Simulation summary

At the r2SCAN level, wurtzite-derived Mg2SbN3 shows a K_0 of 125 GPa.
According to r2SCAN, NaInS2 in R-3m has a cell volume per atom of 20.9 A^3/atom. In experiments on it, the volume is 20.76 Å³/atom (diffraction).
At the SevenNet-0 (machine-learned potential) level, TiIr2Ni in I-4m2 shows an E_form of -0.58 eV/atom.
According to LAK, Sr3Mg2P4 in C2/m (remark: doubtful: it includes the strain energy of another functional's geometry) has an E_form of -1.10 eV/atom.
At the r2SCAN+rVV10 level, Na2Zn2Al7P9 in P3m1 shows a magnetic moment per atom of 0.00 μ_B/atom.
At the G0W0+BSE level, magnesium carbodiimide in P6_3/mmc (+2.25% shear, axes [1-100] and [0001]) shows an electron–hole binding energy of the lowest direct excitonic state of 1.236 eV and an index of refraction n at a wavelength of 589 nm accounting for electron-hole attraction of 1.820.
According to PBEsol+DMFT, ordered LaNiAs0.5Sb0.25P0.25 in Imm2 has a largest screened d-shell local moment in the paramagnetic phase of 0.057 Bohr magnetons, a largest instantaneous d-electron local moment of 0.990 Bohr magnetons and a mass enhancement m*/m of 1.143.
According to r2SCAN, ordered Hf0.5Zr0.5Ru in Fm-3m has a Hf 5d contribution to N(E_F) in states per eV per Hf atom of 0.14, a Zr 4d contribution to N(E_F) in states per eV per Zr atom of 0.16 and a Ru 4d contribution to N(E_F) in states per eV per Ru atom of 0.15.
At the r2SCAN level, YMnCo3B in P6/mmm shows a Co–B nearest-neighbor distance of 2.05 angstrom, a Mn–Co nearest-neighbor distance of 2.51 angstrom, an Y–Co nearest-neighbor distance of 2.92 angstrom and an Y–Mn nearest-neighbor distance of 2.94 angstrom.
At the a dielectric-dependent hybrid with spin–orbit coupling level, the BaTi0.75Sn0.25O3/YIn0.25Sc0.75O3 heterojunction on a (001) NdScO3 substrate shows a barrier height for holes going from BaTi0.75Sn0.25O3 to YIn0.25Sc0.75O3 of 0.068 eV, a calculated E_g(BaTi0.75Sn0.25O3) of 3.487 eV and a calculated E_g(YIn0.25Sc0.75O3) of 6.479 eV.
According to r2SCAN+U, BiMnO4 in I4_1/a has a m_e* of 2.50 mₑ.
According to HSEsol, Li4HgS3 in C2/m has a calculated smallest direct band-gap energy E_g,dir of 4.02 eV, a theoretical density of 3.48 g/cm^3 and an energy above the convex hull of competing phases of 32 meV/atom.
According to r2SCAN, Ba8Au2S in C2/m has a worst-axis resistivity scaling figure of merit ρ_0 × λ of 97.9 ×10⁻¹⁶ Ω m² and a spin polarization of the current of -38 %.
According to r2SCAN, HgBe3Te4 in Amm2 has a lowest Γ-point phonon frequency excluding acoustic modes (imaginary reported as negative) of 28.50 1/cm.
According to AK13, CsRbZnTe in I-4m2 has a calculated energy gap of 2.77 eV.
At the HSE06 level, ordered Rb0.5Na1.5AgAs in Pm shows a calculated smallest direct band-gap energy E_g,dir of 1.57 eV and a calculated band gap with SOC of 0.98 eV.